ZnIr$_2$V in P4/mmm; r2SCAN; lattice constant a 2.826 Å; lattice constant c 6.851 Å; theoretical density 15.20 g cm⁻³; average nearest-neighbor distance 2.613 Å; d$_{min}$(Ir–first shell) 2.594 Å; d$_{max}$ from Ir to its first coordination shell 2.826 Å
GdAlO3 perovskite in Pnma; vdW-DF3-opt2; lattice constant a 5.324 Å; lattice constant b 7.458 Å; lattice constant c 5.254 Å [lab value: a = 5.29, b = 7.44, c = 5.25 Å (powder XRD, on the paper's own axes)]
Mn$_2$BaSb$_2$ in I4/mmm; PBE+D3 (remark: D3 may have made this false); lattice constant a 4.320 Å; lattice constant c 13.944 Å [lab value: a = 4.418, c = 14.4 Å (powder, Guinier X-ray diffraction)]
Nb$_4$BaO$_6$ in Cmmm, Cl on the O site (ClO) (4-fold site), 1 in every 18 substituted; r2SCAN; lattice constant a 6.074 Å; lattice constant b 6.061 Å; lattice constant c 8.099 Å; average bond length at the dopant site (4 nearest neighbors) 2.340 Å; volume change per atom 3.248 %